Simulation summary

Sc₃Ir₂Cd₃ [#189]
functional: DFT-HSE06
cell volume per atom: 20 Å³ per atom

Ca₂Ge₃O₈ [#12]
functional: DFT-r2SCAN
cell volume per atom: 12 Å³ per atom

CaNi4Zn [P-6m2]
functional: DFT-r2SCAN
cell volume per atom: 14 Å³ per atom

InAl₅PSb₅ [#156]
functional: DFT (LDA)
cell volume per atom: 28 Å³ per atom

EuPtTiTe₅ [#2]
functional: DFT-r2SCAN
cell volume per atom: 32 Å³ per atom

Co₃Al₄ [#139]
functional: SevenNet-l3i5 (machine-learned potential)
cell volume per atom: 12 Å³ per atom

Nb₅MoCo₄ [#123]
functional: SOGGA
cell volume per atom: 14 Å³ per atom

Mg2HgS3 [Cmc21]
functional: r2SCAN+rVV10
cell volume per atom: 23 Å³ per atom

MoOsB₄ [#62]
functional: DFT-r2SCAN
cell volume per atom: 9 Å³ per atom

HfV₂N₃ [#187]
functional: DFT-r2SCAN
cell volume per atom: 10 Å³ per atom

Tl₄Sm₃DyS₈ [#166]
functional: r2SCAN+rVV10
cell volume per atom: 27 Å³ per atom

LaInN₂ [#166]
functional: DFT-r2SCAN
cell volume per atom: 15 Å³ per atom

Sc5Ga3 [P63/mcm]
functional: SCAN
cell volume per atom: 21 Å³ per atom

NaAgMgBr₄ [#74]
functional: r2SCAN+rVV10
cell volume per atom: 27 Å³ per atom

LiLa₂FeO₆ [#148]
functional: r2SCAN+U
cell volume per atom: 11 Å³ per atom

UNi₂Si₂ [#139]
functional: DFT-r2SCAN
cell volume per atom: 15 Å³ per atom
experiment: volume 15.01 Å³/atom (diffraction)